Calculated properties

With DFT (PBE), we obtain for tetragonal MnFeIr2 (#123) a mean atomic volume of 13.2 Å3/atom.

Calculations on rhombohedral hexabromodisilane (#148) with optB86b-vdW yield a mean atomic volume of 33.1 Å3/atom. In experiments on SiBr3 (C2/m), the volume is 33.76 Å³/atom (173 K, diffraction).

With BLYP, we obtain for AlB2-type zirconium diboride a mean atomic volume of 10.7 Å3/atom. In experiments on it, the volume is 10.18 Å³/atom (diffraction).

With r2SCAN meta-GGA, we obtain for cubic RhBeB (#216) a mean atomic volume of 10.8 Å3/atom.